According to r2SCAN+U, KFeO3 (space group I4132, No. 214) has a largest local moment of 2.70 μ_B, a saturation magnetic polarisation J_s of 0.00 T and a ferromagnetic stabilization energy relative to the lowest competing magnetic order of -20 meV per magnetic atom.
When unstrained GaN (P63mc) is measured, the highest zone-centre phonon is 692 cm⁻¹ (300 K, inelastic x-ray scattering). At the PBEsol level, gallium(III) nitride (uniaxial strain ε = -1% along [0001]) (remark: without LO-TO splitting) shows a highest phonon wavenumber at q = 0 (without LO–TO splitting) of 686 1/cm.
At the isotropic Eliashberg theory in PBEsol level, Pd2ZnSb (space group Fm-3m, No. 225) shows a superconducting transition temperature from isotropic Eliashberg theory of 2.1 K.
At the PET-MAD-S 1.6+D3(BJ) (machine-learned potential) level, an ultrathin sheet of molybdenum sulfoselenide (space group P-3m1, No. 164) (4-layer) shows a cleaving energy of 0.48 J/m2.
According to HSE06, CaMgS2 (space group R-3m, No. 166) has a theoretical smallest direct band-gap energy E_g,dir of 4.71 eV.
At the r²SCAN level, CsNbMoO6 (space group Ima2) (remark: without LO-TO splitting) shows a highest phonon wavenumber at q = 0 (without LO–TO splitting) of 949 1/cm.
At the HSE06 level, Mg2SiS4 (space group Fd-3m) shows a theoretical smallest direct band-gap energy E_g,dir of 2.25 eV.
According to PBEsol, Mg2In (space group I41/amd) has a volumetric mass density of 4.08 g/cc and a density of states at the Fermi level of 0.36 per eV per atom.
At the r²SCAN level, RbGeBrF3 (space group P1) shows a volumetric mass density of 3.83 g/cc and a cohesive energy per atom of 3.79 eV/atom.
In experiments on C (phase not stated), the density is 3.5 g/cm³ (293 K, higher of two allotrope values). According to r2SCAN+D3, rhombohedral graphite (carbon) (space group R-3m, No. 166) has a volumetric mass density of 2.26 g/cc, an energy above the convex hull of competing phases of 0 meV per atom and a density of states at the Fermi level of 0.00 per eV per atom.
At the PBE level, hexagonal close-packed rhenium (remark: doubtful) shows a Fermi velocity averaged over the Fermi surface of 4.999 10⁵ m/s.
According to r²SCAN, HfV2Ga4 (space group I4/mmm) has a volumetric mass density of 8.65 g/cc, an energy above the convex hull of competing phases of -52 meV per atom, a cohesive energy per atom of 4.31 eV/atom and a density of states at the Fermi level of 0.17 per eV per atom.
According to r2SCAN+rVV10, ordered InTe0.5S0.5 (space group Pmmn, No. 59) has a volumetric mass density of 5.10 g/cc, an energy above the convex hull of competing phases of 32 meV per atom and a cohesive energy per atom of 3.26 eV/atom.
At the PBEsol level, LiTi2B2H2 (space group R-3m, No. 166) shows an E_f of -0.66 eV/atom.
At the r²SCAN level, γ-titanium monoaluminide ((001) biaxial strain, ε = +3%) shows a V/N of 16.5 Å3/atom.
According to PET-OMAD-S (machine-learned potential), Sn3WO8 (space group Immm, No. 71) has a Debye temperature (elastic) of 453.1 K.